Computed values

[DFT-r2SCAN] Au₂PdSn (space group P6̄m2) (remark: doubtful): unit-cell edge length c = 5.597 Å
[DFT-r2SCAN] NaTaN2 (space group R-3m), -0.8% biaxial strain in the (11-20) plane: unit-cell edge length c = 16.75 Å, mass per unit volume = 8.209 g cm⁻³, ⟨d_NN⟩ = 2.190 Å, shortest N–neighbor distance in the first coordination shell = 2.097 Å, maximum first-shell bond length around nitrogen = 2.107 Å, out-of-plane strain ε_⊥ for the (112̄0) orientation = 0.247 % [experimental value: unstrained NaTaN2 (R-3m): a = 3.13, c = 17.013 Å (293 K, powder X-ray diffraction)]
[DFT-r2SCAN] B₂NAs (space group P4̄m2), under biaxial strain of +2% in the (100) plane: unit-cell edge length c = 4.365 Å, mass per unit volume = 4.634 g cm⁻³, ⟨d_NN⟩ = 1.797 Å, shortest N–neighbor distance in the first coordination shell = 1.722 Å, maximum first-shell bond length around nitrogen = 1.759 Å, out-of-plane strain ε_⊥ for the (100) orientation = -0.534 %
[DFT-PBEsol] epsilon-ZrH₂, uniaxially strained by -1.2% along [100]: unit-cell edge length c = 4.372 Å, mass per unit volume = 5.797 g cm⁻³, ⟨d_NN⟩ = 2.057 Å, shortest H–neighbor distance in the first coordination shell = 2.057 Å, maximum first-shell bond length around hydrogen = 2.203 Å, average transverse strain = 0.474 % [experimental value: unstrained ZrH2 (body-centred tetragonal, I4/mmm): a = 3.522, c = 4.449 Å (powder, X-ray diffraction); unstrained ZrH2 (fct, I4/mmm): density = 5.61 g/cm³]
[DFT-PBEsol] HfZr₂NbO₈ (space group P4̄m2), uniaxially strained by +2% along [100]: unit-cell edge length c = 10.20 Å, mass per unit volume = 7.392 g cm⁻³, ⟨d_NN⟩ = 2.062 Å, shortest Nb–neighbor distance in the first coordination shell = 2.030 Å, maximum first-shell bond length around niobium = 2.063 Å, average transverse strain = -0.622 %
[DFT-PBEsol] alpha-B (space group R-3m), -1.6% biaxial strain in the (10-10) plane: unit-cell edge length c = 12.30 Å, mass per unit volume = 2.576 g cm⁻³, ⟨d_NN⟩ = 1.705 Å, shortest B–neighbor distance in the first coordination shell = 1.644 Å, maximum first-shell bond length around boron = 1.993 Å, out-of-plane strain ε_⊥ for the (101̄0) orientation = 0.533 % [experimental value: unstrained B (α-rhombohedral, R-3m): a = 4.908, c = 12.567 Å (hexagonal axes); unstrained B (β, R-3m): density = 2.34 g/cm³ (single crystal, 293 K)]
[DFT-PBEsol] rhombohedral Sb, under biaxial strain of -1.5% in the (101̄0) plane: unit-cell edge length c = 10.90 Å, mass per unit volume = 6.903 g cm⁻³, ⟨d_NN⟩ = 2.910 Å, shortest Sb–neighbor distance in the first coordination shell = 2.910 Å, maximum first-shell bond length around antimony = 3.270 Å, out-of-plane strain ε_⊥ for the (101̄0) orientation = 1.263 % [experimental value: unstrained Sb (arsenic structure, R-3m): a = 4.31, c = 11.279 Å (299 K, X-ray diffraction); unstrained Sb (trigonal, R-3m): density = 6.691 g/cm³ (single crystal, 298 K)]
[DFT-PBEsol] layered LiRhO₂ (space group R3̄m), uniaxially strained by +1.6% along [112̄0]: unit-cell edge length c = 13.86 Å, mass per unit volume = 6.270 g cm⁻³, ⟨d_NN⟩ = 2.072 Å, shortest Rh–neighbor distance in the first coordination shell = 2.052 Å, maximum first-shell bond length around rhodium = 2.058 Å, average transverse strain = -0.520 % [experimental value: unstrained LiRhO2 (R-3m): a = 3.018, c = 14.2 Å (powder)]